Calculated properties

Experiment gives BiTe (P-3m1) a volume of 33.94 Å³/atom (diffraction). At the r²SCAN level, bismuth monotelluride (F$\bar{4}$3m, no. 216) shows a V/N of 46 A^3/atom. According to r²SCAN, NpTa$_4$O$_{12}$ (I4/mmm, no. 139) has an effective valence band density of states (300 K) of 2.2e+21 cm^-3, an energy separation to the next valence band of the same spin of 0.00 eV and an absolute energy difference between the majority- and minority-spin VBMs of 0.67 eV.